{"formula": "Zr₂Mo₂CN₃", "sg": "Cmmm, orthorhombic", "case": "on the lattice of Zr2Nb2CN3", "xc": "PBEsol", "DOS near EF (about ±0.2 eV) [states/eV per atom]": 0.523}
{"formula": "TiCo₄Pt", "sg": "F4̄3m, cubic", "xc": "PBEsol", "DOS near EF (about ±0.2 eV) [states/eV per atom]": 1.497, "spin polarization near the Fermi level [%]": -70.88, "G_VRH [GPa]": 89.13, "isotropic Young's modulus in the Voigt–Reuss–Hill (VRH) scheme [GPa]": 236.7, "second-order elastic constant C11 [GPa]": 339.3, "second-order elastic constant C12 [GPa]": 173.6}
{"formula": "Mg₂Y₃Zn", "sg": "P3̄m1, trigonal", "xc": "r2SCAN", "DOS near EF (about ±0.2 eV) [states/eV per atom]": 1.031, "direction-averaged ωp [eV]": 3.579, "ħω_p,ab [eV]": 3.631, "intraband plasma energy for polarisation parallel to the c axis [eV]": 3.473, "orientationally averaged ρλ figure of merit [10⁻¹⁶ Ω m²]": 13.95, "bulk resistivity × MFP, basal plane [10⁻¹⁶ Ω m²]": 14.06}
{"formula": "Sc₃Mn₂Zn", "sg": "P4/mmm, tetragonal", "xc": "LDA", "DOS near EF (about ±0.2 eV) [states/eV per atom]": 1.168, "spin polarization near the Fermi level [%]": -58.13, "maximum atom-resolved spin moment [μB]": 1.719}
{"formula": "Co₂Fe₃Ni₂", "sg": "R3m, rhombohedral", "xc": "r2SCAN", "DOS near EF (about ±0.2 eV) [states/eV per atom]": 0.882, "spin polarization near the Fermi level [%]": -70.69, "maximum atom-resolved spin moment [μB]": 2.819}
{"formula": "Pt₂CuZn", "sg": "R3̄m, rhombohedral", "xc": "LDA", "DOS near EF (about ±0.2 eV) [states/eV per atom]": 0.481, "average band velocity magnitude at EF [10⁵ m/s]": 6.971}
{"formula": "GaAl₃N₃As", "sg": "Cm, monoclinic", "case": "at 6 GPa", "xc": "LAK", "DOS near EF (about ±0.2 eV) [states/eV per atom]": 0.051}
{"formula": "Hf₂VCN₂", "sg": "Cm, monoclinic", "case": "on the lattice of Nb2VCN2", "xc": "HSE06", "DOS near EF (about ±0.2 eV) [states/eV per atom]": 0.513}
{"formula": "SrMg₂InSn", "sg": "I4mm, tetragonal", "xc": "MS1", "DOS near EF (about ±0.2 eV) [states/eV per atom]": 0.257}
{"formula": "MgCeSn", "sg": "I4/mmm, tetragonal", "xc": "HSE06", "DOS near EF (about ±0.2 eV) [states/eV per atom]": 0.327, "spin polarization near the Fermi level [%]": 16.58, "maximum atom-resolved spin moment [μB]": 1.052, "experiment": "MgCeSn (Pnma): ordered moment = 1.45 μB (for Ce, 2 K, neutron powder diffraction)"}
{"formula": "monoclinic WP₂", "case": "+1.8% shear strain between [100] and [010]", "xc": "r2SCAN", "DOS near EF (about ±0.2 eV) [states/eV per atom]": 0.268, "direction-averaged ωp [eV]": 2.888, "orientationally averaged ρλ figure of merit [10⁻¹⁶ Ω m²]": 27.44, "E_strained − E_unstrained [meV atom⁻¹]": 1.810, "τ [GPa]": 2.192}
{"formula": "NaHf₂Cl₆", "sg": "P3̄1m, trigonal", "xc": "HSE06", "DOS near EF (about ±0.2 eV) [states/eV per atom]": 0.607}
{"formula": "Ge₂PbC₂", "sg": "Ima2, orthorhombic", "case": "on the lattice of Ge2SnC2", "xc": "PBEsol", "DOS near EF (about ±0.2 eV) [states/eV per atom]": 0.362}
{"formula": "Sc₅Sb", "sg": "Cmmm, orthorhombic", "case": "at 0.5 GPa", "xc": "MS-PBEl", "DOS near EF (about ±0.2 eV) [states/eV per atom]": 1.496}
{"formula": "ordered Hf₀.₇₅Zr₀.₂₅C", "sg": "P4/mmm, tetragonal", "xc": "r2SCAN", "DOS near EF (about ±0.2 eV) [states/eV per atom]": 0.124}
{"formula": "ScSbSTe₂", "sg": "Cm, monoclinic", "xc": "HSE06", "DOS near EF (about ±0.2 eV) [states/eV per atom]": 0.077}
{"formula": "W₂RuNi", "sg": "Pmm2, orthorhombic", "case": "+2% uniaxial strain along [001]", "xc": "AM05", "remark": "doubtful: the average over energy may be far from the value at the Fermi level itself, and can even change the other way", "DOS near EF (about ±0.2 eV) [states/eV per atom]": 0.929}
{"formula": "TiMoN₂", "sg": "P6₃/mmc, hexagonal", "case": "+2.25% shear strain between [1-100] and [0001]", "xc": "WC", "DOS near EF (about ±0.2 eV) [states/eV per atom]": 0.435}
{"formula": "CoRuCuAl₂", "sg": "P4mm, tetragonal", "case": "+1.8% shear strain between [001] and [100]", "xc": "PBEsol", "DOS near EF (about ±0.2 eV) [states/eV per atom]": 0.705, "E_strained − E_unstrained [meV atom⁻¹]": 1.653, "τ [GPa]": 2.408}
{"formula": "AuIn₂", "sg": "P4/mmm, tetragonal", "case": "on the lattice of PdIn2", "xc": "r2SCAN-L", "DOS near EF (about ±0.2 eV) [states/eV per atom]": 0.303}
{"formula": "Ca₂Zn₇Al", "sg": "P4̄m2, tetragonal", "case": "on the lattice of Sr2Zn7Al", "xc": "HSE06", "DOS near EF (about ±0.2 eV) [states/eV per atom]": 0.403}
{"formula": "A15 Nb₃Si", "xc": "OFR2", "DOS near EF (about ±0.2 eV) [states/eV per atom]": 1.306}
{"formula": "TaW₆", "sg": "R3̄, rhombohedral", "xc": "PBEsol", "DOS near EF (about ±0.2 eV) [states/eV per atom]": 0.377, "G_VRH [GPa]": 145.8, "isotropic Young's modulus in the Voigt–Reuss–Hill (VRH) scheme [GPa]": 377.7, "second-order elastic constant C11 [GPa]": 498.4, "second-order elastic constant C12 [GPa]": 208.1, "second-order elastic constant C13 [GPa]": 218.3}
{"formula": "TiMo₃Ga₂C₂", "sg": "P3m1, trigonal", "xc": "HSE06", "DOS near EF (about ±0.2 eV) [states/eV per atom]": 0.307}